Simulation summary

Task: estimate the MVS result for Pb₃STeSe in C2/m ((100) biaxial strain, ε∥ = +2.4%, ε⊥ = 0).
Answer: computed VBM–CBM gap 0.82 eV

Task: estimate the HSE06 hybrid DFT result for TaNi₃ in Pm3̄m.
Answer: computed VBM–CBM gap 0.00 eV

Task: estimate the GW (G0W0 from r2SCAN) result for 3R-AgRhO₂.
Answer: computed VBM–CBM gap 1.47 eV
As measured, it has a band gap of 1.7 eV (powder, diffuse reflectance).

Task: estimate the HSE06 hybrid DFT result for C₁₃H₁₁N₇O₃ in P2/c.
Answer: computed VBM–CBM gap 3.20 eV

Q: What does HSE06 hybrid DFT give for Y₄NiMn₃O₁₂ in P1̄?
A: The computed VBM–CBM gap is 1.44 eV.

Q: What does HSE06 hybrid DFT give for CaRu(BO₃)₂ in R3̄?
A: The computed VBM–CBM gap is 2.13 eV.

Q: What does HSE06 hybrid DFT give for Al₇P₄As₃ in R3m?
A: The computed VBM–CBM gap is 1.92 eV.

Q: What does HSE06 hybrid DFT give for CaTiPb2O6 in P4mm (+1.5% biaxial strain in the (001) plane)?
A: The computed VBM–CBM gap is 1.70 eV.

Task: estimate the r2SCAN+rVV10 result for Si₃PS in C2/m.
Answer: computed VBM–CBM gap 0.85 eV

Q: What does HSE06 hybrid DFT give for TlAgBi₂SnS₅ in R3m?
A: The computed VBM–CBM gap is 0.87 eV.

Q: What does r2SCAN meta-GGA give for Ba₃Pd₂O₇ in I4/mmm?
A: The computed VBM–CBM gap is 0.00 eV.

Task: estimate the HSE06 hybrid DFT result for Sr5Ca3Ni2S12 in R32.
Answer: computed VBM–CBM gap 1.11 eV

Q: What does HSE06 hybrid DFT give for NaTaO3 in Cmcm?
A: The computed VBM–CBM gap is 3.91 eV.
Measurements on NaTaO3 (phase not stated) find a band gap of 4.0 eV (powder, NiO-loaded photocatalyst).

Task: estimate the r2SCAN+rVV10 result for Rb₂SmAcTe₄ in P2/m (remark: 4f levels left out).
Answer: computed VBM–CBM gap 1.82 eV

Q: What does HSE12s give for Hf₂TiN in Cmmm?
A: The computed VBM–CBM gap is 0.00 eV.

Q: What does HSE06 hybrid DFT give for Ir₅NiGe₄ in Pm?
A: The computed VBM–CBM gap is 0.00 eV.

Task: estimate the HSE06 hybrid DFT result for AgMgCr4Se8 in F-43m.
Answer: computed VBM–CBM gap 0.00 eV

Q: What does HSE06 hybrid DFT give for AgMg₅ in I4/mcm?
A: The computed VBM–CBM gap is 0.00 eV.

Task: estimate the r2SCAN meta-GGA result for Sc6(CN2)3N4 in C2/m.
Answer: computed VBM–CBM gap 1.31 eV

Q: What does HSE06 hybrid DFT give for SrBeSi in Pnma?
A: The computed VBM–CBM gap is 0.00 eV.

Task: estimate the r2SCAN meta-GGA result for WMo₃Se₃Te₅ in P3m1.
Answer: computed VBM–CBM gap 0.31 eV

Task: estimate the DD-r2SCANH with spin-orbit coupling result for SiP₄SeCl₂ in P2₁/c.
Answer: computed VBM–CBM gap 1.85 eV

Q: What does HSE06 hybrid DFT give for W₂GaP in P4mm (cell parameters taken from W₂SiP)?
A: The computed VBM–CBM gap is 0.00 eV.

Q: What does r2SCAN+U give for Mn3FeCr8O16 in Cm?
A: The computed VBM–CBM gap is 2.13 eV.